DFT results

We ran r²SCAN+rVV10 on Nb5Se8 in C2/m and found that its theoretical density is 6.72 g cm⁻³, its energy above the convex hull of competing phases is 36 meV/atom, its atomisation energy per atom is 5.26 eV per atom and its electronic density of states at the Fermi level N(E_F) is 0.28 per eV per atom. We ran r2SCAN on Hg₂P₃Br in #60 and found that its bulk modulus is 49.5 GPa. When Ca2AgGe2 in C2/m is calculated with MACE-MPA-0 (machine-learned potential), the lowest optical phonon frequency at Γ (imaginary shown as negative) is 51.10 1/cm. We ran PET-MAD-S 1.6 (machine-learned potential) on lanthanum fluoride selenide (LaSeF) in #187 and found that its cell volume per atom is 21.4 Å³ per atom. When AuSn₂Se₄ in #9 is calculated with r²SCAN+rVV10, the absorptive part of the interband relative permittivity at 3 eV is 8.8 and the absorptive part of the interband relative permittivity at 5 eV is 11. We ran r²SCAN+U+rVV10 shifted to the HSE06 gap on CrH₂Cl₆ in #15 and found that its static index of refraction (electronic only) is 2.14, its high-frequency relative permittivity is 4.57, its RI at 589 nm is 1.73, its double refraction at long wavelengths is 0.297, its optical birefringence at 589 nm is 1.371 and its threshold energy for direct absorption of 1 per micrometer is 1.20 eV. When WOBr4 in I4/m is calculated with r²SCAN+rVV10, the calculated E_gap is 1.19 eV. When double perovskite Ca₂FeMoO₆ is calculated with r²SCAN+U, the cell volume per atom is 11.7 Å³ per atom. Measurements on it find a volume of 11.52 Å³/atom (diffraction). We ran HSE06 on RbBa₂VF₈ in #10 and found that its calculated minimum direct energy gap is 3.70 eV. When MoPd₆Ag in #123 is calculated with r2SCAN, the cell volume per atom is 15.1 Å³ per atom. We ran HSE06 with spin-orbit coupling where it matters, at 300 K on Sr₃PbO₄ in #221 and found that its valence-band DOS effective mass m_d* from HSE06 is 0.14 mₑ. We ran r2SCAN on Ti6InAl in P-6m2 and found that its elastic modulus c11 is 165 GPa, its elastic modulus c12 is 107 GPa, its elastic modulus c13 is 56.1 GPa, its elastic modulus c33 is 212 GPa and its elastic modulus c44 is 53.7 GPa. We ran r2SCAN on LaAgZn in #12 and found that its modulus of elasticity in shear is 15.1 GPa, its modulus of elasticity is 41.8 GPa, its Poisson's ratio σ is 0.38, its theoretical density is 7.41 g cm⁻³, its bulk modulus is 55.7 GPa and its A_U is 0.78. We ran HSE06 on Ce on Bi's site in Sr2Bi2O5 in P21/m (site 2e at 0.62 0.25 0.04) (remark: further charges may be stable) and found that its E(1+/0) - E_VBM is 2.45 eV and its E_CBM - E(1+/0) is 0.76 eV. When Y₄C₂P in #63 is calculated with r2SCAN, the B/G is 1.53, the longitudinal acoustic velocity is 6.18 km s⁻¹, the transverse speed of sound is 3.65 km s⁻¹, the mean sound velocity v_m is 4.05 km s⁻¹, the Debye temperature (Θ_D) is 444 K and the minimum phonon thermal conductivity is 1.0 W m-1 K-1. When p-type transport in HgZnTe₂ in #31 is calculated with r²SCAN+SOC (remark: The undoped crystal's own electrons and holes change the coefficient by 10 μV/K or more up to 10¹⁸ per cm³ at 600 K and up to 10¹⁹ at 900 K, and the second set's often at heavier doping and lower temperature too. Those values, of which some even have their sign reversed, hang on the gap, and on giving electrons and holes the same relaxation time. r2SCAN usually makes a gap too narrow. HSE06 gives these bands a gap of 0.72 eV), the largest ratio of power factor to scattering time at 300 K with a thermopower of at least 100 μV/K in magnitude is 2.6 ×10¹⁰ W/(m K² s) and the largest ratio of power factor to scattering time at 600 K with a thermopower of at least 100 μV/K in magnitude is 11 ×10¹⁰ W/(m K² s). We ran r2SCAN on Li3BaP2 in C2/m and found that its formation energy is -0.96 eV per atom. When the interface between a-Sr₀.₈Mg₀.₂O and 4H-SiC is calculated with r²SCAN with hybrid band edges (remark: a learned potential made the glass; this method failed a lab check: barrier for electrons), the conduction band lineup (Sr0.8Mg0.2O measured from 4H-SiC) is -0.176 eV. When Sc₃FeRu₂ in #123 is calculated with r2SCAN, the ⟨V_Bader⟩(Sc) is 10.5 Å³, the ⟨V_Bader⟩(Fe) is 20.5 Å³ and the ⟨V_Bader⟩(Ru) is 23.9 Å³. When NaAgO₂ in #12 is calculated with r2SCAN, the cell volume per atom is 12.9 Å³ per atom. We ran r2SCAN on a CaWN₂(10-10) slab in #194 and found that its specific surface energy is 2.15 J/m^2. When YIn2Al in P4/mmm is calculated with r2SCAN, the modulus of elasticity in shear is 37.4 GPa, the modulus of elasticity is 94.3 GPa, the Poisson's ratio σ is 0.26, the theoretical density is 6.32 g cm⁻³, the bulk modulus is 65.3 GPa and the A_U is 0.01. We ran HSE06 on WC-type tantalum nitride (+1.5% biaxial strain in (10-10), no Poisson relaxation) and found that its lowest optical phonon frequency at Γ (imaginary shown as negative) is 506.2 1/cm. We ran r2SCAN on LiGaW₂O₈ in #13 and found that its elastic modulus c44 is 82.2 GPa, its elastic modulus c55 is 56.5 GPa, its elastic modulus c66 is 31.1 GPa, its elastic modulus c15 is 9.9 GPa, its elastic modulus c25 is 10.3 GPa and its elastic modulus c35 is 12.1 GPa.